First-principles data

We ran a learned potential, which relaxed it where DFT didn't on LaBeN2 in Immm and found that its relaxed volume (MLIP only) is 12.83 Å³/atom, its MLIP formation energy of the MLIP-relaxed structure is -1.052 eV atom⁻¹ and its MLIP E_hull (MLIP-relaxed structure) is 186 meV per atom.
We ran r²SCAN+rVV10 on zinc-blende gallium monoarsenide in F-43m (external pressure of 4 GPa) and found that its volume is 21.5 Å³/atom. In experiments on GaAs (F-43m) at ambient pressure, the volume is 22.59 Å³/atom (diffraction).
When F6 Li1 V1 in R-3 is calculated with r²SCAN+U, the modulus of rigidity is 19.7 GPa and the Young modulus is 42 GPa.
When S1 Se3 Th2 in Pmc21 is calculated with r²SCAN+rVV10, the ΔEf is -2.14 eV atom⁻¹.